1. CuCdGeSiAs₃Te (space group P1), temperature: 300: Boltzmann equation in PET-MAD, on a structure that the potential relaxed and DFT didn't Tr(κL)/3 at room temperature (BTE, ML interatomic potential) 5.41 W m⁻¹ K⁻¹, phonon thermal conductivity in the direction of highest conductivity at room temperature from Boltzmann transport calculations with an ML potential 5.61 W m⁻¹ K⁻¹, lowest directional lattice thermal conductivity at room temperature from the Boltzmann transport equation with a machine-learning interatomic potential 5.25 W m⁻¹ K⁻¹, highest-to-lowest directional ratio of lattice thermal conductivity κl at room temperature obtained by solving the BTE with a machine learning potential (MLP) 1.07, Tr(κL)/3 of the isotope-pure crystal at room temperature from the phonon Boltzmann equation with an ML interatomic potential 5.47 W m⁻¹ K⁻¹, average phonon linewidth-to-frequency ratio at room temperature from the Boltzmann transport equation with a machine-learned interatomic potential 1.38 %
2. GdRuGe₂ (space group P2₁/m): MACE-MPA-0 (machine-learned potential) polycrystalline shear modulus in the Voigt-Reuss-Hill approximation 38.61 GPa, Hill-averaged Young's modulus 103.3 GPa, Poisson's ratio from the Hill-averaged bulk and shear moduli 0.337, aggregate compressional wave velocity VP 4.314 km s⁻¹, shear sound speed (polycrystalline) 2.138 km s⁻¹, Debye temperature from elastic wave velocities 263.9 K
3. K₂Ce(PO₄)₂ (space group I4₁/amd): rev-vdW-DF2 a 6.884 Å, unit-cell parameter c 17.735 Å [experimental value: a = 7.032, c = 16.68 Å (diffraction)]
4. Pd₅InS (space group P4/mmm): r2SCAN meta-GGA mean atoms-in-molecules (AIM) basin volume for Pd 16.4 Å^3, mean atoms-in-molecules (AIM) basin volume for In 14.6 Å^3, mean atoms-in-molecules (AIM) basin volume for S 14.2 Å^3